First-principles data

Compound & Space group & Case & expt. & Theory & Remark & Result \\
\hline
cubic Sr-Y-Fe compound SrY$_3$Fe & Pm$\bar{3}$m, cubic & - & - & r2SCAN meta-GGA & - & volume-normalised absorption cross-section of a small spherical particle in water over 400–700 nm 21 μm²/μm³; volume-normalised absorption cross-section of a small spherical particle in water over 700–1350 nm 6.3 μm²/μm³ \\
α-MgSO$_4$ & - & - & quadrupole coupling 2.14 MHz (for S, for ³³S, by solid-state NMR) & r2SCAN meta-GGA & - & magnitude of the S quadrupole coupling constant 1.54 MHz; position of the highest-frequency peak in the sulfur NQR spectrum 0.848 MHz \\
tetragonal niobium nitride Nb$_4$N$_5$ & I4/m, tetragonal & neutral Nb vacancy, under niobium-rich conditions & - & r2SCAN meta-GGA & - & E$_f$ (unrelaxed) 4.78 eV; change in total magnetization 0.0 μB \\
Ag2ZnGeTe4 & I-4 & - & - & r²SCAN+rVV10 & - & vibrational free energy at 50 K 19 meV per atom; vibrational free energy at 100 K 11 meV per atom; vibrational free energy at 200 K -18 meV per atom; vibrational free energy at 298 K -60 meV per atom; vibrational free energy at 600 K -230 meV per atom; vibrational free energy at 1000 K -517 meV per atom \\
BiTaO4 & Cmc21 & - & BiTaO4 (Pnna): volume 13.72 Å³/atom (diffraction) & r2SCAN meta-GGA & - & volume per atom 14 A^3/atom \\
LiCuCO3 & P21/c & Pm on Cu's site, in the growth that favours it most & - & r²SCAN with HSE06 band edges & further charges may be stable & formation energy in the +2 charge state with the Fermi level at the valence band maximum 3.21 eV; formation energy in the +1 charge state with the Fermi level at the valence band maximum 4.45 eV; formation energy in the 0 charge state with the Fermi level at the valence band maximum 5.76 eV \\
monoclinic NdRbP$_4$O$_{12}$ & C2/c, monoclinic & for T = 600 K & - & r2SCAN meta-GGA & - & frequency below which phonons contribute 50% of κ$_L$ in 100 nm grains 56 cm-1; frequency below which phonons contribute 90% of κ$_L$ in 100 nm grains 573 cm-1 \\
triclinic barium cobalt niobium oxide Ba$_4$Co$_3$NbO$_{12}$ & P1, triclinic & - & - & r2SCAN meta-GGA & - & asymptotic Curie temperature 14 K \\
C3H12N12O2 & P-1 & - & - & r²SCAN+rVV10 & - & avg. Bader vol. (C) 6.2 Å^3; avg. Bader vol. (H) 3.8 Å^3; avg. Bader vol. (O) 14.8 Å^3; avg. Bader vol. (N) 12.8 Å^3 \\
Rh(001)/LaScO$_3$(001) interface & - & - & - & r²SCAN+rVV10 & - & interface distance d$_{int}$ 1.63 Å \\
LaYSiO₄CN₂ & P2₁/c, no. 14 & - & - & r2SCAN meta-GGA & - & volume per atom 13 A^3/atom \\
orthorhombic iron nickel zinc carbide Fe$_3$Ni$_3$Zn$_2$C$_2$ & Fmmm, orthorhombic & - & - & r²SCAN+rVV10 & - & average DOS within approximately ±0.4 eV of the Fermi level 0.632 states/eV per atom; degree of spin polarisation around E$_F$ -25.49 %; largest atomic spin magnetic moment 2.404 μB; alloy formation enthalpy from the Pm$\bar{3}$m parent compounds Fe$_3$ZnC and Ni$_3$ZnC -6.076 meV per atom \\
tetragonal Zr-Pd-Au compound Zr$_4$PdAu(110) slab & P4/mmm, tetragonal & film thickness 9.3 Å & - & r2SCAN meta-GGA & - & surface formation energy 1.8 J/m² \\
tetragonal Sr-In-Al compound SrIn$_2$Al$_2$ & I4/mmm, tetragonal & - & - & r2SCAN meta-GGA & - & plasma energy ħω_p 4.44 eV; Fermi velocity v$_F$ (rms) 8.83 ×10⁵ m/s; figure of merit ρ$_{0λ}$ 23.6 ×10⁻¹⁶ Ω m²; ω$_p$,min 2.41 eV; largest principal value of ω$_p$ 5.17 eV; ρλ product along the best axis 18.0 ×10⁻¹⁶ Ω m² \\
monoclinic gallium telluride Ga$_2$Te$_3$ & P2$_1$/c, monoclinic & - & Ga2Te3 (F-43m): band gap 1.1 eV (298 K) & HSE06 hybrid DFT & - & theoretical smallest direct gap 1.62 eV; bandgap calculated with spin–orbit coupling (SOC) 1.41 eV; theoretical min. direct gap (incl. SOC) 1.45 eV \\
orthorhombic scandium manganese boride ScMn$_2$B$_6$ & Immm, orthorhombic & - & - & r2SCAN meta-GGA & - & avg. Bader vol. (Sc) 10.4 Å^3; avg. Bader vol. (Mn) 8.6 Å^3; avg. Bader vol. (B) 8.5 Å^3 \\